Calculated properties

Within DFT-r2SCAN, Cs₄YF₇ (C2/m, monoclinic) is found to have a band gap Eg neglecting spin-orbit coupling (r2SCAN) of 5.78 eV.
Zr₂ZnSi (P2₁/m, monoclinic) was studied in DFT-r2SCAN, where its rigidity modulus equals 83.5 GPa, its Young's modulus (Y) equals 207 GPa, its Poisson's coefficient ν equals 0.24, its density equals 6.22 g/cm³, its hydrostatic bulk modulus equals 130 GPa and its elastic anisotropy (universal index) equals 0.68.
When unstrained Mo2B (I4/mcm) is measured, the volume is 12.15 Å³/atom (diffraction). tetragonal dimolybdenum boride (I4/mcm, tetragonal) (-0.5% uniaxial strain parallel to [001]) was studied in DFT-r2SCAN, where its mean atomic volume equals 12.2 Å³/atom.
An O-site vacancy in Mg₂Te₂O₇ (Cm, monoclinic) (4b site (0.39, 0.19, 0.68)) was studied in DFT-HSE06 (remark: From another starting structure this defect rearranged the whole cell, so a lower form exists, its energies are upper limits, and its levels may be wrong), where its trap level Et − Ev (+2/0) equals 1.85 eV and its trap depth Ec − Et (+2/0) equals 2.64 eV.
Na2MnSnSe4 (I-4) was studied in r²SCAN+rVV10, where its distance to the convex hull equals 36 meV/atom, its cohesive energy of the solid equals 3.41 eV per atom, its density equals 3.96 g/cm³ and its formation energy with SOC equals -0.907 eV per atom.
Within DFT-r2SCAN, La2TaPt3Si4 (P-4m2) is found to have a 450 nm reflectance of 49 %, a 550 nm reflectance of 47 %, a 633 nm reflectance of 52 % and a 650 nm reflectance of 52 %.
Within r²SCAN+rVV10, a-Al₂O₃-TiO₂-Y₂O₃ (42.3 mol% Al₂O₃ and 11.5 mol% Y₂O₃, balance TiO₂) (remark: a learned potential made the glass) is found to have a harmonic specific heat at 500 K of 0.823 J/(g K) and a harmonic specific heat at 600 K of 0.860 J/(g K).
AgAuZn₆ (R3̄, rhombohedral) was studied in DFT-r2SCAN, where its first-neighbor distance r(Zn–Zn) equals 2.54 Å, its shortest Ag–Zn distance equals 2.71 Å and its shortest Au–Zn distance equals 2.73 Å.
Gd₅Pb₃ (P6₃/mcm, hexagonal) was studied in DFT-r2SCAN, where its Vzz at the Pb nucleus equals 19.6 ×10²¹ V/m² and its (Vxx − Vyy)/Vzz at the Pb site equals 0.20.
Within r²SCAN with HSE06 band edges, Mg on Cu's site in Cu2CdSiSe4 (Pmn21) (in the growth that favours it most) (remark: further charges may be stable) is found to have a formation energy E_f of the defect with charge +1 for a Fermi level at the top of the valence band of -0.08 eV and a formation energy E_f of the defect with charge 0 for a Fermi level at the top of the valence band of 1.47 eV.
Within Stillinger-Weber (force field), ordered Hg₀.₄Zn₀.₆S₀.₄Te₀.₆ (R3m, rhombohedral) (biaxially strained by -1% in the (101̄0) plane) is found to have a wavenumber of the lowest-lying optical phonon at the Brillouin zone centre (negative if imaginary) of 29.44 1/cm.
Within DFT-r2SCAN, ZrB2 on GaN(10-10) is found to have an interface energy E_int of 1.62 J/m2.